Compound  Space group  Case  Functional  Remark  Result  measured
Ni6SiSb  P4/mmm  -  phonons alone in r2SCAN, at 300 K  -  electron mean free path λ at 300 K (r2SCAN) 8.4 nm  -
bismuth oxide fluoride  R-3m  -  r2SCAN  -  computed electronic band gap 3.53 eV  BiOF (P4/nmm): band gap = 3.4 eV
(Sb, Cl)-codoped CdTe (10^20.2 and 10^17 cm⁻³, respectively) grown at 400 °C, an anion share of 0.3 and a hydrogen partial pressure of 10^0 bar  -  -  VASP (PBEsol)  in holes, at the solubility limit  log₁₀(doping limit/cm⁻³) 15.27  -
ordered PdBr0.5Cl1.5  P1  -  HSE06  -  computed electronic band gap 1.88 eV  -
LaO(O3)  Pcca  -  r2SCAN+rVV10  -  mass density 4.90 g/cm³; formation energy ΔEcp relative to the most competing phases 146 meV/atom; energy of cohesion 4.92 eV/atom  -
Tl3TaS4  I-43m  gap: HSE06, wavelength: 589, thickness: 500  r2SCAN+rVV10 with independent particles and HSE06's gap, where absorption reaches 1 per μm  by direct transitions alone, 0.20 eV above the indirect gap  optical absorption edge taken at α = 1 μm⁻¹ 3.43 eV  -
Ti4PtBi2  I4/mcm  -  r2SCAN  -  volume 20.6 Å³/atom  -
Li6PdBr8  Fm-3m  -  r2SCAN+rVV10  -  mass density 4.08 g/cm³; formation energy ΔEcp relative to the most competing phases 15 meV/atom; energy of cohesion 3.19 eV/atom  -
NaSn  P4/mmm  -  PBEsol  -  bulk elastic modulus 33 GPa  -
LuMn4Si2  Cmmm  double counting: fixed, kelvin: 600  PBEsol+DMFT at 600 K with a fixed double counting  -  magnetic-ion share of the DMFT DOS at the gap edge where that share is smaller (0 if gapless or if a wide band sets the gap) 0.0 %  -
δ-lithium aluminum oxide  -  -  r2SCAN  without LO-TO splitting  maximum zone-center phonon frequency (no LO-TO splitting) 654 cm⁻¹  -
ordered SrHf0.5Zr0.5O3  Fm-3m  -  HSE06  -  computed electronic band gap 5.10 eV  -
Sc3Al2C2O2N  R-3m  -  r2SCAN  -  optical dielectric constant 8.27; minimum optical vibrational frequency 122 cm⁻¹; wavenumber of the highest vibrational mode at the Brillouin zone center with TO–LO splitting 778 cm⁻¹; maximum principal refractive index n_max 2.97; maximum principal-axis Born charge Z* for Sc 5.64 e  -
Cs2NaTlH6  Fm-3m  -  r2SCAN  -  volume 17.7 Å³/atom  -
Sn2GeSe6  -  2D sheet, +6% biaxial strain in its plane  PBEsol  -  electron band mass 0.34 m₀  -
LiBC  P63/mmc  -  PBEsol  without LO-TO splitting  maximum zone-center phonon frequency (no LO-TO splitting) 1181 cm⁻¹  highest zone-centre phonon = 1174 cm⁻¹ (hexagonal layered, powder, 300 K, infrared reflectivity with oscillator fit)
potassium thiogallate  I-42d  gap: HSE06, wavelength: 1064, thickness: 500  PBE with independent particles and HSE06's gap, at 1064 nm  -  n at 1064 nm (for ħω < direct Eg) 2.15; birefringence Δn at 1064 nm for a photon energy below the direct gap 0.110  -
TiSnO4  Pc  -  r2SCAN+rVV10  -  highest Γ-point phonon frequency without LO–TO splitting 808 cm⁻¹; position of the strongest Raman peak between 120 and 400 cm⁻¹ 276 cm⁻¹; Raman efficiency of the most intense line between 120 and 400 cm⁻¹ 504.2 10⁻⁹ per cm and steradian; differential Raman cross-section per unit volume summed over all non-LO lines between 120 and 400 cm⁻¹ 2409.4 10⁻⁹ per cm and steradian; fraction of the full spectrum's integrated Raman intensity due to the strongest line from 120 to 400 cm⁻¹ 12 %  -
Rb5IO6  Cm  -  r2SCAN  -  energy cost of O2 loss 2.76 eV per molecule; first-stage gravimetric O2 release capacity 9.8 %  -
MgAgAs  F-43m  -  r2SCAN  -  mass density 5.70 g/cm³; energy of cohesion 2.74 eV/atom; D(EF) 0.052 per eV per atom  -
PbYCuSe2S  Cmcm  -  r2SCAN, of the electrons alone, at long wavelengths  -  optical index n 3.152; birefringence δ 0.112  -
ScGaP2  P3m1  -  PBEsol  -  hole eff. mass (directional harmonic avg.) 0.317 m₀  -
KO3Br  R3m  -  PBEsol  -  computed electronic band gap 3.51 eV  -
Pt5Al3  Pbam  -  r2SCAN  -  net magnetization 0.00 μ_B/atom  -
caesium telluride  P63/mmc  -  LDA  -  computed direct band gap 1.684 eV  Cs2Te (Pnma): band gap = 3.3 eV
cubic diamond (carbon)  -  +1.6% uniaxial strain along [001]  PBE  without LO-TO splitting  maximum zone-center phonon frequency (no LO-TO splitting) 1288 cm⁻¹  unstrained C (diamond, Fd-3m): highest zone-centre phonon = 1332 cm⁻¹ (single crystal, Raman)
ThSiTe  Cmmm  -  r2SCAN+rVV10  -  ΔEf -0.97 eV/atom  -
Tc4CH  Cmcm  -  r2SCAN  -  ΔEf 0.06 eV/atom  -
NdPt2O4  I41/a  -  r2SCAN+rVV10  -  mass density 11.28 g/cm³; formation energy ΔEcp relative to the most competing phases -31 meV/atom; D(EF) 0.40 per eV per atom  -
WS2 with Ti impurities at 10^15.8 cm⁻³, grown at 1100 °C under conditions corresponding to 0.7 on a scale from anion-poor (0) to anion-rich (1)  -  -  VASP (PBEsol)  -  chemical potential excess over saturation -1.27 eV  -
germania  P63mc  -  r2SCAN  -  mass density 2.66 g/cm³; formation energy ΔEcp relative to the most competing phases 100 meV/atom; energy of cohesion 4.90 eV/atom  GeO2 (phase not stated): density = 4.228 g/cm³ (298 K), cohesive energy = 5.01 eV per atom (heats of formation)
vacancy-ordered double perovskite cesium tin(IV) chloride  -  at 6 GPa  LDA  -  electron band mass 0.32 m₀  -